| formula | symmetry | system | method | remark | result | measured |
|---|---|---|---|---|---|---|
| Sc2TiWN5H | P1, #1 | - | r2SCAN | - | atomic volume 10 Å^3/atom | - |
| Zr5Ge3 | P6_3/mcm, #193 | - | PBE | - | formation energy from the elements -0.8 eV atom⁻¹ | - |
| Fd-3m Gd2Sn2O7(110) on F-43m LiAlSi(110) | - | - | r2SCAN+rVV10 with HSE06 band edges | 4f levels left out | valence-band edge of the film above that of the substrate -3.96 eV; conduction-band edge of the film above that of the substrate 0.14 eV | - |
| tetragonal Ga2AsP(100) [zincblende (110)]/orthorhombic antiperovskite Ca3AsN(100) interface | - | - | r2SCAN+rVV10 with HSE06 band edges | - | valence-band edge of the film above that of the substrate 0.28 eV; conduction-band edge of the film above that of the substrate 0.41 eV | - |
| PdSbAs | P2_13, #198 | - | r2SCAN | - | atomic volume 21 Å^3/atom | - |
| Cd3IrO6 | R-3c, #167 | - | r2SCAN | - | computed bandgap energy 0.7 eV | - |
| LaNi2AsN | Cmcm, #63 | - | r2SCAN | - | electronic density of states at the Fermi level N(EF) 0.70 per eV per atom | - |
| ordered Mg0.25Zn0.75Te | P-4m2, #115 | - | evGW@r2SCAN | - | computed direct band gap 2.945 eV | Mg0.25Zn0.75Te (alloy, F-43m): band gap = 2.4 eV (UV-vis-NIR transmittance) |
| ordered BaGe0.5Si0.5 | Amm2, #38 | - | r2SCAN | - | atomic volume 32 Å^3/atom | - |
| Mg3Co2(3 1 0) surface | P4_132, #213 | - | r2SCAN | - | electron work function 3.7 eV | - |
| K3TlFe2Cl9 | Cm, #8 | - | r2SCAN+U+rVV10 | - | electron effective mass along b 2.7 m₀; electron effective mass at 15° from the normal to the bc plane 3.1 m₀; conduction-band effective mass at 15° from the c axis 5.3 m₀ | - |
| BaMgAlSn2 | I-4m2, #119 | strained +0.75% in shear between [001] and [100] | PBEsol | without LO-TO splitting | highest optical phonon frequency at Γ 238 cm-1 | - |
| ordered Ba0.5Sr0.5O | R-3m, #166 | iron-for-strontium substitution, defect formation energy minimized over growth conditions | r2SCAN with HSE06 band edges | - | formation energy at the VBM for charge state -2 9.88 eV | - |
| massicot (lead monoxide) | - | lead vacancy defect | r2SCAN+rVV10 with HSE06 band edges | - | N_unpaired (q = +3) 1; N_unpaired (q = +2) 0.00; N_unpaired (q = -2) 0.00 | - |
| SrMg2Au2Sn2 | R-3m, #166 | - | r2SCAN | - | 11 component of the elastic stiffness tensor in Voigt notation 131 GPa; 12 component of the elastic stiffness tensor in Voigt notation 42.0 GPa; 13 component of the elastic stiffness tensor in Voigt notation 24.9 GPa; 33 component of the elastic stiffness tensor in Voigt notation 77.4 GPa; 44 component of the elastic stiffness tensor in Voigt notation 19.8 GPa; 14 component of the elastic stiffness tensor in Voigt notation 18.6 GPa | - |
| T2-MgAl2C2 | P-3m1, #164 | valence-band holes | HSE06 + SOC | - | Seebeck coefficient at 300 K and a carrier concentration of 1e+18 cm⁻³ 604 μV/K; Seebeck coefficient at 300 K and a carrier concentration of 1e+19 cm⁻³ 406 μV/K; Seebeck coefficient at 300 K and a carrier concentration of 1e+20 cm⁻³ 209 μV/K; Seebeck coefficient at 300 K and a carrier concentration of 1e+21 cm⁻³ 43 μV/K | - |